How well do first-principles methods describe zinc-blende InP?

Cohesive energy
- measured: 3.48 eV per atom
- measured: 159 kcal/mol, or 3.45 eV per atom (zincblende)
- calculated, the RPA on formation and cohesion (on r²SCAN's orbitals): 3.22 eV/atom
- calculated, AFQMC: 3.386 eV/atom
- calculated, AFQMC on cohesion (with the RPA's size correction): 3.381 eV/atom
- calculated, diffusion Monte Carlo, on the r²SCAN+rVV10 structure: 3.27 eV/atom
- calculated, r²SCAN+rVV10: 3.45 eV/atom
- calculated, RPA, on the r²SCAN+rVV10 structure: 3.22 eV/atom
- calculated, AFQMC, on the r²SCAN+rVV10 structure: 3.39 eV/atom
- calculated, DFT (r2SCAN): 3.27 eV/atom

Band gap
- measured: 1.34 eV (zincblende, 300 K, direct)
- measured: 1.35 eV (300 K)
- measured: 1.42 eV (zincblende)
- calculated, GW (G0W0@r²SCAN): 1.39 eV
- calculated, revPBE+D3(BJ): 0.53 eV
- calculated, DFT (PBE): 0.46 eV
- calculated, DFT (PBEsol): 0.57 eV
- calculated, PBEsol+D3: 0.68 eV
- calculated, hybrid DFT (HSE06): 1.37 eV
- calculated, DFT (r2SCAN): 1.03 eV
- calculated, GW (G0W0@PBE): 1.12 eV
- calculated, vdW-DF-cx: 0.53 eV
- calculated, GW (G0W0@LDA): 1.24 eV
- calculated, GW (G0W0@PBEsol): 1.14 eV
- calculated, QSGW with the vertex: 1.46 eV
- calculated, mBJ: 1.54 eV
- calculated, PBE0: 1.98 eV

Transverse speed of sound
- measured: 3.103 km/s (zincblende, 300 K, one of two shear modes)
- calculated, DFT (r2SCAN): 2.717 km/s
- calculated, r²SCAN+D4: 2.69 km/s
- calculated, DFT-LDA: 2.637 km/s
- calculated, GFN1-xTB (tight binding): 2.385 km/s
- calculated, PET-OMat-S+D3(BJ) (machine-learned potential): 2.519 km/s
- calculated, PW91: 2.627 km/s
- calculated, revPBE+D3(BJ): 2.547 km/s
- calculated, PBE+D4: 2.568 km/s
- calculated, BEEF-vdW: 2.59 km/s
- calculated, SCAN: 2.73 km/s
- calculated, DFT (PBEsol): 2.599 km/s
- calculated, DFT (PBE): 2.616 km/s
- calculated, r²SCAN+D3: 2.69 km/s
- calculated, vdW-DF3-opt2: 2.56 km/s

Entropy at 300 K
- measured: 59.8 J/(mol K) (standard entropy, 298 K)
- measured: 14.28 cal/(mol K) (standard entropy, 298 K)
- measured: 62.1 J/(mol K) (standard entropy, 298.15 K, adiabatic calorimetry)
- measured: 59.75 J/(mol K) (standard entropy, 298 K)
- calculated, DFT (PBEsol): 64.54 J/(K mol InP)
- calculated, DFT (PBE): 65.56 J/(K mol InP)
- calculated, DFT (r2SCAN): 63.2 J/(K mol InP)
- calculated, PET-OMAD-S (machine-learned potential): 64.14 J/(K mol InP)
- calculated, DFT-LDA: 63.72 J/(K mol InP)

LO phonon
- measured: 351 cm⁻¹ (ZnS structure, infrared reflectivity oscillator fit)
- calculated, r²SCAN+rVV10: 342 cm⁻¹
- calculated, DFT-LDA: 337 cm⁻¹
- calculated, DFT (PBEsol): 331 cm⁻¹
- calculated, DFT (PBE): 320 cm⁻¹
- calculated, RPBE: 313 cm⁻¹
- calculated, r²SCAN+D3: 343 cm⁻¹
- calculated, DFT (r2SCAN): 338 cm⁻¹
- calculated, r²SCAN0: 354 cm⁻¹
- calculated, revPBE+D3: 340 cm⁻¹
- calculated, hybrid DFT (HSE06): 345 cm⁻¹
- calculated, r²SCANh: 345 cm⁻¹
- calculated, PBE0: 347 cm⁻¹
- calculated, HSE06+D3: 358 cm⁻¹
- calculated, B3LYP: 331 cm⁻¹

Density
- measured: 4810 kg/m³, or 4.81 g/cm³ (zincblende, 298 K)
- measured: 4.79 g/cm³ (cubic)
- measured: 4.787 g/cm³ (300 K)
- calculated, HSE06+D3: 4.89 g/cm³
- calculated, HSEsol: 4.83 g/cm³
- calculated, r²SCAN+rVV10: 4.75 g/cm³
- calculated, DFT (PBE): 4.577 g/cm³
- calculated, DFT (r2SCAN): 4.7 g/cm³
- calculated, hybrid DFT (HSE06): 4.71 g/cm³
- calculated, DFT-LDA: 4.881 g/cm³
- calculated, DFT (PBEsol): 4.768 g/cm³
- calculated, B3LYP: 4.52 g/cm³
- calculated, r²SCANh: 4.73 g/cm³

C12
- measured: 57.6 GPa (single crystal, 298 K)
- calculated, PW91: 46.48 GPa
- calculated, BEEF-vdW: 44.1 GPa
- calculated, MACE-MPA-0+D3(BJ) (machine-learned potential): 60.8 GPa
- calculated, SevenNet-0 (machine-learned potential): 40.17 GPa
- calculated, MS2: 53.3 GPa
- calculated, DFT-LDA: 56.3 GPa
- calculated, DFT (r2SCAN): 53.38 GPa
- calculated, SCAN: 54 GPa
- calculated, PBEsol+D3: 54.43 GPa
- calculated, rVV10: 46 GPa
- calculated, DFT (PBEsol): 52.82 GPa
- calculated, PBE0: 54.7 GPa
- calculated, hybrid DFT (HSE06): 53.8 GPa
- calculated, DFT (PBE): 45.81 GPa

C44
- measured: 45.6 GPa (zincblende, 300 K)
- measured: 44.2 GPa (zinc blende, 300 K)
- measured: 46 GPa (single crystal, 298 K)
- measured: 45.5 GPa
- calculated, DFT-LDA: 45.24 GPa
- calculated, vdW-DF-cx: 41.6 GPa
- calculated, hybrid DFT (HSE06): 47.4 GPa
- calculated, DFT (PBE): 41.54 GPa
- calculated, DFT (r2SCAN): 46.46 GPa
- calculated, SevenNet-l3i5 (machine-learned potential): 42.39 GPa
- calculated, Vashishta (force field): 37.07 GPa
- calculated, MS2: 43.1 GPa
- calculated, MACE-MPA-0+D3(BJ) (machine-learned potential): 39.86 GPa
- calculated, DFT (PBEsol): 43.28 GPa
- calculated, revPBE+D3: 41.7 GPa
- calculated, PBE0: 48 GPa
- calculated, PW91: 42.1 GPa
- calculated, PET-OMat-S+D3(BJ) (machine-learned potential): 41.08 GPa